Task: estimate the SevenNet-l3i5 (machine-learned potential) result for rhombohedral SnGe₂Si₂ (R3m, No. 160).
Answer: average volume per atom 24.4 Å3/atom

Q: What does r²SCAN give for PaNpVO6 (P-31c)?
A: The CBM effective mass is 2.80 m_0.

Q: What does r²SCAN give for filled skutterudite CeRu₄Sb₁₂?
A: The volume dependence of the magnetic moment, ∂ln m/∂ln V is 0.12 and the B is 103 GPa.
In the lab, it shows a bulk modulus of 96.6 GPa (filled skutterudite, single crystal, 4.2 K, ultrasonic phase comparison).

Q: What does r²SCAN+U give for orthorhombic cobalt dioxide (CoO₂) (Pnnm, No. 58)?
A: The E_form is -0.89 eV/atom.